[an estimate of Ce³⁺'s light (r2SCAN+U ΔSCF and a learned potential's force constants, scaled to measurement)] gadolinium gallium garnet (Gd₃Ga₅O₁₂) (No. 230): predicted energy of the 5d–4f luminescence of Ce³⁺ = 2.46 eV
[an estimate of Ce³⁺'s light (PBEsol ΔSCF and a learned potential's force constants, scaled to measurement)] Gd2ICl5 (Pm): predicted energy of the 5d–4f luminescence of Ce³⁺ = 3.11 eV
[an estimate of Ce³⁺'s light (r2SCAN+U ΔSCF and a learned potential's force constants, scaled to measurement)] LaYI2Cl4 (C2): predicted energy of the 5d–4f luminescence of Ce³⁺ = 3.32 eV
[an estimate of Ce³⁺'s light (PBEsol ΔSCF and a learned potential's force constants, scaled to measurement)] calcium scandium silicate garnet: predicted energy of the 5d–4f luminescence of Ce³⁺ = 2.36 eV